Simulation summary

r²SCAN gives erbium silver sulfide (ErAgS2) in I4_1md a net magnetic moment of 0.74 μB/atom.
HSE predicts that CaRbPO4 in P2_1/m has a theoretical band gap of 6.76 eV.
r²SCAN gives the Rh-Cu-Zn compound Rh2Cu2Zn3 in R-3m a mean Bader basin volume (Rh) of 16.4 Å³, a mean Bader basin volume (Cu) of 12.1 Å³ and a mean Bader basin volume (Zn) of 11.1 Å³.
r2SCAN+rVV10 gives P-6m2 TaN(10-11) on I-42d CaGeN2(110) a shortest distance across of 1.97 Å and an interface dipole of 1.66 eV.
r2SCAN+rVV10 with HSE06 band edges predicts that tetragonal InGaP2(100) [zincblende (110)] covered by cubic BeS(110) has a valence offset (film less substrate) of -1.76 eV and a conduction offset (film less substrate) of 0.542 eV.
r²SCAN gives B19 AuTi martensite (-1.5% [010] uniaxial strain) a density of states within about 0.2 eV of the Fermi level of 0.738 states/eV per atom, a mean Fermi velocity of 3.670 10⁵ m/s, a spin polarisation near the Fermi level of 11.39 %, a largest spin moment on one atom of 0.893 μB, an energy relative to the unstrained cell of 1.189 meV/atom and a uniaxial stress, positive in tension of -1.292 GPa. In experiments on AuTi (Pmma), the ordered moment is 0.15 μB (for Ti, at 2 K, by neutron diffraction, on a polycrystal).
HSE06+SOC gives free carriers (electrons) in zinc aluminum sulfide (Zn3Al2S6) in R3 a Seebeck coefficient at 300 K (doping 1e+18 per cm³) of -312 μV/K, a Seebeck coefficient at 300 K (doping 1e+19 per cm³) of -134 μV/K and a Seebeck coefficient at 300 K (doping 1e+20 per cm³) of -37 μV/K.
r²SCAN gives IrSrSiO6 in P312 a nearest neighbours (Si–O) of 1.79 Å, a nearest neighbours (Ir–O) of 1.93 Å and a nearest neighbours (Sr–O) of 2.51 Å.
phonons alone in PBEsol, at 300 K gives L12 Al3Sc a mean free path of electrons at 300 K of 22.2 nm.
r²SCAN predicts that a (121) slab of Ba-Ag-Cd compound Ba3Ag4Cd4 in Immm has a work function of 2.89 eV.
r²SCAN predicts that zirconium cobalt phosphide (ZrCoP) in Pnma has a mean on site force constant (Zr) of 231 N/m, a mean on site force constant (Co) of 155 N/m and a mean on site force constant (P) of 219 N/m.
r²SCAN gives lithium terbium dysprosium selenide (Li3TbDy2Se6) in C2/m (remark: 4f levels left out) an energy above hull of 0.0 meV/atom and a density of 5.84 g/cm³.
r²SCAN gives scandium nickel boride (Sc2NiB6) in Pbam a reflectance (450 nm) of 43 %, a reflectance (550 nm) of 44 %, a reflectance (633 nm) of 45 % and a reflectance (650 nm) of 45 %.
r²SCAN gives gallium niobium oxide (GaNbO4) in C2/m a rms displacement at 298 K (O, a) of 0.088 Å, a rms displacement at 298 K (O, b) of 0.085 Å and a rms displacement at 298 K (O, c) of 0.081 Å.
PET-OMAD-S (machine-learned potential) predicts that rubidium sodium phosphide (Rb2NaP) in P6_3/mmc ((0001)-plane biaxial strain: +0.75%) has a lowest optical phonon at the zone centre (negative if imaginary) of 53.87 cm⁻¹.
r²SCAN gives the (101) surface of ErSF in P4/nmm (ending in S over F) (remark: 4f levels left out) a filled surface states above valence top of 0.36 eV and a tensile surface stress averaged over directions of 1.8 N/m.
r²SCAN gives the Ca-Zn-Al compound CaZn2Al2 in I4/mmm an electron phonon coupling lambda of 0.32, a three lowest branches share of lambda of 28 %, a superconducting temperature of 0.00 K, a superconducting temperature anisotropic of 0.00 K, a Sommerfeld coefficient with phonon enhancement of 5.2 mJ/(K² mol of formula units) and a states of both spins at Fermi level of 0.33 per eV per atom.
r²SCAN gives a (01-18) slab of rubidium strontium chromium oxide (Rb2SrCr2O8) in R-3m (terminated by 2 O over RbO) an outer atoms move out from slab middle (O) of -0.14 Å.
r²SCAN gives yttrium zirconium oxide (Y3ZrO) in Pm-3m a permittivity at 633 nm (ε1) of -2.5 and a permittivity at 633 nm (ε2) of 16.
r2SCAN+rVV10 with HSE06 band edges gives the LiYF4(112)–RuAl(110) interface an electron barrier of 3.83 eV.
r2SCAN+U predicts that magnesium chromium tin oxide (Mg30CrSnO32) in P4/mmm has a sizes of spin moments (with spin-orbit coupling, Cr) of 3.04 μB.
r2SCAN+rVV10 predicts that Ga2TeSeS in Cc has a theoretical band gap of 1.80 eV.
r²SCAN gives Hf5WZn2 in I4/mmm (remark: doubtful: the cell is unstable against strain in DFT) an elastic constant C11 of 193.8 GPa, an elastic constant C12 of 91.51 GPa, an elastic constant C13 of 113.0 GPa, an elastic constant C33 of 135.8 GPa and an elastic constant C44 of 88.09 GPa.
r2SCAN+rVV10 gives potassium magnesium scandium chloride (KMgScCl6) in P-31c a hole mass (in the ab plane) of 6.2 m_e and a hole mass (along c) of 5.8 m_e.
r²SCAN predicts that Zn2SiO4 in Pbca has an isochoric specific heat at 298 K of 0.551 J/(g K).
r²SCAN gives the Ca-Cu-Zn compound CaCu4Zn8 in I4/mmm a mean Bader charge (Ca) of 1.38 e, a mean Bader charge (Cu) of -0.31 e and a mean Bader charge (Zn) of -0.02 e.
r2SCAN with HSE06 band edges gives LiZn(CO3)(OH) in Pmn2_1 (remark: only lower bounds) a p type limit above valence band of 1.74 eV and a n type limit below conduction band of 2.10 eV.
r2SCAN+U predicts that WFeNdNaO6 in P2_1 has a net moment without 4f moments of 0.00 μB per formula unit.
r2SCAN+rVV10 predicts that La3ONTe2 in Pnma has an electron mass (along b) of 0.33 m_e, an electron mass (along a) of 9.2 m_e and an electron mass (along c) of 19 m_e.
r²SCAN predicts that scandium telluride (ScTe) in P6_3/mmc has a plasma energy (a) of 2.5 eV and a plasma energy (c) of 1.7 eV.
r²SCAN predicts that scheelite-type VGdO4 has a bulk over shear modulus of 2.47, a longitudinal sound speed of 6.14 km/s, a transverse sound speed of 3.15 km/s, a mean sound speed of 3.53 km/s, a Debye temperature of 456 K and a minimum lattice thermal conductivity of 1.3 W/(m K).
r2SCAN+rVV10 gives a (112) slab of calcium tin telluride (CaSnTe2) in P4/nmm a surface energy of 0.42 J/m2.